Simulation summary

We ran MACE-MPA-0 (machine-learned potential) on GeB$_2$ZrS$_3$O$_3$ (P1) (remark: without LO-TO splitting) and found that its highest-frequency Γ mode without LO–TO splitting is 1227 cm^-1.

We ran GGA-PBEsol on SnCu$_2$S$_3$ (Imm2) (-1% biaxial strain in the (001) plane) (remark: without LO-TO splitting) and found that its highest-frequency Γ mode without LO–TO splitting is 345 cm^-1.

When C$_8$H$_6$O$_5$Zn (C2/c) is calculated with r²SCAN+rVV10 (remark: without LO-TO splitting), the highest-frequency Γ mode without LO–TO splitting is 3330 cm^-1.

We ran r2SCAN meta-GGA on PtSrSeO$_6$ (P312) (remark: without LO-TO splitting) and found that its highest-frequency Γ mode without LO–TO splitting is 707 cm^-1.

When SnZn$_2$SrSi (I4mm) is calculated with GGA-PBEsol (remark: without LO-TO splitting), the highest-frequency Γ mode without LO–TO splitting is 314 cm^-1.

We ran GGA-PBEsol on CaMnS2O8 (C2/m) (remark: without LO-TO splitting) and found that its highest-frequency Γ mode without LO–TO splitting is 1209 cm^-1.

We ran GGA-PBEsol on L12 AgPt$_3$ (Pm-3m) (+0.8% biaxial strain in the (001) plane) (remark: without LO-TO splitting) and found that its highest-frequency Γ mode without LO–TO splitting is 205 cm^-1.

When In$_2$Ir$_2$YMg (P-3m1) is calculated with HSE12s (remark: without LO-TO splitting), the highest-frequency Γ mode without LO–TO splitting is 257 cm^-1.

When Y3Ru2Ni (P4/mmm) is calculated with SevenNet-0 (machine-learned potential) (remark: without LO-TO splitting), the highest-frequency Γ mode without LO–TO splitting is 190 cm^-1.

We ran r2SCAN meta-GGA on Sn$_3$CuBa (I4mm) (+1% biaxial strain in the (100) plane) (remark: without LO-TO splitting) and found that its highest-frequency Γ mode without LO–TO splitting is 160 cm^-1.

We ran r²SCAN+rVV10 on Tl2PdCl4 (P4/mmm) (remark: without LO-TO splitting) and found that its highest-frequency Γ mode without LO–TO splitting is 317 cm^-1. In experiments on it, the highest zone-centre phonon is 325.5 cm⁻¹ (powder, far-infrared absorption).

When Cs$_2$I$_4$O$_{11}$ (P6$_3$) is calculated with r2SCAN meta-GGA (remark: has imaginary modes; without LO-TO splitting), the highest-frequency Γ mode without LO–TO splitting is 848 cm^-1.

We ran GGA-PBEsol on ordered Mg0.75Cd0.25S0.25Se0.25Te0.5 (Cm) (remark: without LO-TO splitting) and found that its highest-frequency Γ mode without LO–TO splitting is 308 cm^-1.

We ran GGA-PBEsol on ZnY (Cmcm) (remark: without LO-TO splitting) and found that its highest-frequency Γ mode without LO–TO splitting is 192 cm^-1.

We ran HSE06 hybrid DFT on PtRhWV (Pmmm) (remark: without LO-TO splitting) and found that its highest-frequency Γ mode without LO–TO splitting is 245 cm^-1.

When Ti3V2Cr3 (Immm) is calculated with MACE-MPA-0 (machine-learned potential) (remark: without LO-TO splitting), the highest-frequency Γ mode without LO–TO splitting is 242 cm^-1.

We ran SevenNet-l3i5 (machine-learned potential) on BeMgSi$_2$As$_4$ (I-4) (remark: without LO-TO splitting) and found that its highest-frequency Γ mode without LO–TO splitting is 437 cm^-1.

We ran r2SCAN meta-GGA on K$_2$Se$_2$O$_7$ (C2/c) (remark: without LO-TO splitting) and found that its highest-frequency Γ mode without LO–TO splitting is 964 cm^-1.

When Ni$_4$Co$_5$Rh (P3m1) is calculated with SevenNet-0 (machine-learned potential) (remark: without LO-TO splitting), the highest-frequency Γ mode without LO–TO splitting is 287 cm^-1.

We ran r2SCAN meta-GGA on Ca11Mn2N10 (Cm) (remark: without LO-TO splitting) and found that its highest-frequency Γ mode without LO–TO splitting is 863 cm^-1.

We ran GGA-PBEsol on Ag$_4$SrBa$_3$Se$_6$ (Cm) (-1.5% biaxial strain in the (100) plane) (remark: without LO-TO splitting) and found that its highest-frequency Γ mode without LO–TO splitting is 180 cm^-1.

When AuV$_8$ (I4/mmm) is calculated with MACE-MPA-0 (machine-learned potential) (remark: without LO-TO splitting), the highest-frequency Γ mode without LO–TO splitting is 254 cm^-1.

We ran GGA-PBEsol on Ni$_3$Li$_2$Si (R-3m) (remark: without LO-TO splitting) and found that its highest-frequency Γ mode without LO–TO splitting is 468 cm^-1.

We ran r²SCAN+rVV10 on BiAuNa$_2$ (Cmcm) (remark: without LO-TO splitting) and found that its highest-frequency Γ mode without LO–TO splitting is 194 cm^-1.